When Rb₃RhH₆ in Fm3̄m is calculated with PBEsol (remark: without LO-TO splitting), the highest Γ-point phonon frequency is 1940 1/cm.
We ran rMS-RPBEl on Sc₃GaO in Pm3̄m and found that its density of states within about 0.4 eV of the Fermi energy is 0.684 states/eV per atom.
We ran r2SCAN on ordered Hf₀.₅Zr₀.₅O₂ in P4̄m2 and found that its ΔHf is -3.73 eV per atom.
When RbK3ZnP2 in R3m is calculated with PBEsol, the vL (polycrystal) is 3.548 km/s, the shear sound speed (polycrystalline) is 1.885 km/s and the θD^el is 192.9 K.
When CmIr₃P in I4mm is calculated with r2SCAN, the shortest Ir–P distance is 2.23 Å and the minimum Cm–Ir interatomic distance is 2.95 Å.
When Gd₂SiO₄Te in Pbcm is calculated with r2SCAN, the mean Gd on-site force constant is 155 N/m, the mean Si on-site force constant is 691 N/m, the mean O on-site force constant is 259 N/m and the mean Te on-site force constant is 106 N/m.
When Ba₂Nd₂Cd₂H in P4̄m2 is calculated with r2SCAN+rVV10, the particle elongation (Gibbs–Wulff construction) is 1, the flatness of the minimum-surface-energy crystal shape is 1.8, the dominant facet family's share of the equilibrium crystal shape (ECS) area is 44 %, the area-averaged γ of the equilibrium crystal shape (ECS) is 0.58 J/m², the formation energy ΔEf for a 5 nm crystallite is -0.196 eV per atom and the equilibrium morphology sphericity is 0.85.
When Pd₂Ag in C2/m is calculated with r2SCAN, the 11 component of the elastic stiffness tensor in Voigt notation is 219 GPa, the 12 component of the elastic stiffness tensor in Voigt notation is 105 GPa, the 13 component of the elastic stiffness tensor in Voigt notation is 128 GPa, the 22 component of the elastic stiffness tensor in Voigt notation is 236 GPa, the 23 component of the elastic stiffness tensor in Voigt notation is 117 GPa and the 33 component of the elastic stiffness tensor in Voigt notation is 210 GPa.
We ran r2SCAN on Ca₂Au₃Ga in Pmm2 and found that its lowest Γ-point phonon frequency excluding acoustic modes (imaginary reported as negative) is 47.18 1/cm.
We ran rev-vdW-DF2 on ZrSeS in P3m1 and found that its ΔHf is -1.50 eV per atom.
When ordered Mg₀.₂Cd₀.₈Se in R3m is calculated with r2SCAN+rVV10, the 11 component of the elastic stiffness tensor in Voigt notation is 78.1 GPa, the 12 component of the elastic stiffness tensor in Voigt notation is 43.1 GPa, the 13 component of the elastic stiffness tensor in Voigt notation is 38.3 GPa, the 33 component of the elastic stiffness tensor in Voigt notation is 82.8 GPa, the 44 component of the elastic stiffness tensor in Voigt notation is 12.9 GPa and the 14 component of the elastic stiffness tensor in Voigt notation is -6.7 GPa.
When Ti₂RuS₄ in C2/m is calculated with r2SCAN, the imaginary dielectric function ε2 (interband only) at 0.5 eV is 46, the imaginary dielectric function ε2 (interband only) at 0.75 eV is 38, the imaginary dielectric function ε2 (interband only) at 1 eV is 26, the imaginary dielectric function ε2 (interband only) at 1.25 eV is 22, the imaginary dielectric function ε2 (interband only) at 1.5 eV is 15 and the imaginary dielectric function ε2 (interband only) at 2 eV is 12.
When CuIn₃ in P2₁/m is calculated with r2SCAN, the imaginary dielectric function ε2 (interband only) at 3 eV is 6.2 and the imaginary dielectric function ε2 (interband only) at 5 eV is 2.4.
We ran r2SCAN on Hf2GeN in P63/mmc and found that its G-modulus is 89 GPa and its E is 229 GPa.
We ran LC-ωPBE on CaLa2VO6 in R-3 and found that its largest on-site spin moment is 0.926 Bohr magnetons.
Measurements on LiO (P63/mmc) find an optical gap of 3.0 eV (powder, 295 K, UV/Vis diffuse reflectance). When hexagonal LiO in P6₃/mmc is calculated with WC, the theoretical minimum vertical band gap is 2.156 eV.
When BaPdAgCd in R3m is calculated with WC, the ΔHf is -0.40 eV per atom.
When Al(OH)₂Br·2H₂O in C2/c is calculated with r2SCAN+rVV10, the electron occupation of the 3p subshell per aluminum atom is 0.7, the band center ε_3p − E_VBM of occupied Al states is -4.15 eV, the electron occupation of the 2p subshell per oxygen atom is 5.1, the band center ε_2p − E_VBM of occupied O states is -3.57 eV, the electron occupation of the 1s subshell per hydrogen atom is 0.4 and the band center ε_1s − E_VBM of occupied H states is -6.47 eV.
When HfFe₂ in Fd3̄m is calculated with r2SCAN, the mean atomic volume is 14.4 Å³/atom.
When W(110) on HfSi(111) is calculated with r2SCAN+rVV10, the work of interfacial separation per unit area is 4.49 J/m², the interfacial work of adhesion (bounded above by 2γ of the metal) is 4.49 J/m², the contact angle is 81 degrees and the interfacial separation is 1.68 Å.
When LaPd4Zn in Cmmm (-4.5% biaxial strain in the (100) plane, other dimensions held) is calculated with HISS, the density of states within about 0.2 eV of the Fermi energy is 0.238 states/eV per atom, the strain-induced change in total energy is 76.62 meV per atom and the average in-plane stress (σxx + σyy)/2 (tensile > 0) is -16.95 GPa.
We ran r2SCAN with HSE06's shift on amorphous Zn₀.₆₆Si₀.₂₅W₀.₀₉O₁.₄₃ (remark: a learned potential made the glass) and found that its n (λ = 633 nm) is 1.795.
When Lu₂Te₄O₁₁ in C2/c is calculated with r2SCAN, the shortest Te–O distance is 1.84 Å and the shortest Lu–O distance is 2.20 Å.
We ran r2SCAN on TmZnGa in P6₃/mmc and found that its incompressibility is 85 GPa.